DFT results

According to HSE06, Ba2OSe (space group Pmn2_1) has a computed lowest direct bandgap of 2.90 eV and a computed band gap including spin-orbit coupling of 2.87 eV. At the r2SCAN+rVV10 level, half-Heusler CePdBi shows a computed lowest direct bandgap of 0.48 eV. According to HSE06, Y4Cu6MnS10 (space group P-1) has a computed lowest direct bandgap of 2.51 eV. At the HSE06 level, Ca4AsSe2Cl (space group I4/mmm) shows a computed lowest direct bandgap of 2.22 eV and a computed band gap including spin-orbit coupling of 2.16 eV. At the HSE06 level, CsNa2Be6(BO3)5 (space group C2) shows a computed lowest direct bandgap of 6.19 eV. According to r²SCAN, Zr2Ir2SbAs (space group Pm) has a computed lowest direct bandgap of 1.07 eV and a computed band gap including spin-orbit coupling of 0.89 eV. At the HSE06 level, Na2Mg5(PO4)4 (space group P-1) shows a computed lowest direct bandgap of 7.03 eV and a computed band gap including spin-orbit coupling of 7.02 eV. At the HSE06 level, double perovskite Cs2TlAgBr6 shows a computed lowest direct bandgap of 0.14 eV. Experiment gives Cs2TlAgBr6 (Fm-3m) a band gap of 0.95 eV. According to r²SCAN, AcCrO4F (space group C2/m) has a computed lowest direct bandgap of 3.09 eV and a computed band gap including spin-orbit coupling of 2.93 eV. At the HSE06 level, Na3Bi2MnSe6 (space group P-1) shows a computed lowest direct bandgap of 0.55 eV and a computed band gap including spin-orbit coupling of 0.31 eV. According to HSE06, C16H12CoN2O6 (space group P21/c) has a computed lowest direct bandgap of 3.75 eV. At the HSE06 level, CsZn2NpCl8 (space group R-3) shows a computed lowest direct bandgap of 3.89 eV. At the HSE06 level, Cs3MgSn2Cl9 (space group P-3m1) shows a computed lowest direct bandgap of 3.14 eV, a computed band gap including spin-orbit coupling of 3.04 eV and a computed SOC-corrected minimum direct gap of 3.05 eV. According to HSE06, Sr3BeO4 (space group Pbcm) has a computed lowest direct bandgap of 5.05 eV and a computed band gap including spin-orbit coupling of 5.05 eV. According to r²SCAN, ordered Mg0.8Hg0.2S (space group R3m) has a computed lowest direct bandgap of 1.72 eV and a computed band gap including spin-orbit coupling of 1.69 eV. According to HSE06, CaZnF4 (space group I4_1/a) has a computed lowest direct bandgap of 7.84 eV. At the r²SCAN level, Cu2Mg3(AsO4)3 (space group C2/c) shows a computed lowest direct bandgap of 0.47 eV. According to HSE06, AgCu2PSe4 (space group I-42m) has a computed lowest direct bandgap of 1.25 eV and a computed band gap including spin-orbit coupling of 1.21 eV. According to GW (G0W0 from r2SCAN), Mg2Si2AsP3 (space group C2) has a computed lowest direct bandgap of 2.28 eV, a Z factor at the valence band edge of 0.77, a quasiparticle weight at the conduction band minimum of 0.79, a computed band gap including spin-orbit coupling of 2.27 eV and a computed SOC-corrected minimum direct gap of 2.27 eV. According to HSE06, RbCuCl2F (space group I4/mcm) has a computed lowest direct bandgap of 3.42 eV. At the HSE06 level, MnC4N6 (space group P4_2/mnm) shows a computed lowest direct bandgap of 5.06 eV. At the r²SCAN level, Ba2BiVO6 (space group Cmc21) shows a computed lowest direct bandgap of 3.28 eV and a computed band gap including spin-orbit coupling of 3.04 eV. At the r2SCAN+rVV10 level, BaCuScTe3 (space group P21/m) shows a computed lowest direct bandgap of 0.33 eV and a computed band gap including spin-orbit coupling of 0.23 eV. According to r2SCAN+rVV10, C16H17NO2S (space group P-1) has a computed lowest direct bandgap of 4.05 eV. At the HSE06 level, CrZrF6 (space group I4/mmm) shows a computed lowest direct bandgap of 3.81 eV. According to r²SCAN, 4H-SiC has a computed lowest direct bandgap of 3.78 eV. In experiments on SiC (3C, F-43m), the smallest direct gap is 6.0 eV (298 K). According to HSE06, K2CuF8 (space group C2/m) has a computed lowest direct bandgap of 2.31 eV. At the HSE06 level, CsNa2CrH6 (space group Pnnm) shows a computed lowest direct bandgap of 4.02 eV. According to HSE06, K2CAsPO7 (space group P21/m) has a computed lowest direct bandgap of 5.81 eV and a computed band gap including spin-orbit coupling of 5.77 eV. According to r²SCAN, CaSn(SO4)3 (space group R3c) has a computed lowest direct bandgap of 3.53 eV and a computed band gap including spin-orbit coupling of 3.53 eV. According to HSE06, SrGaIrO5 (space group C2/c) has a computed lowest direct bandgap of 1.54 eV. According to HSE06, Mn(SCN)2·4H2O (space group P21/c) has a computed lowest direct bandgap of 5.09 eV.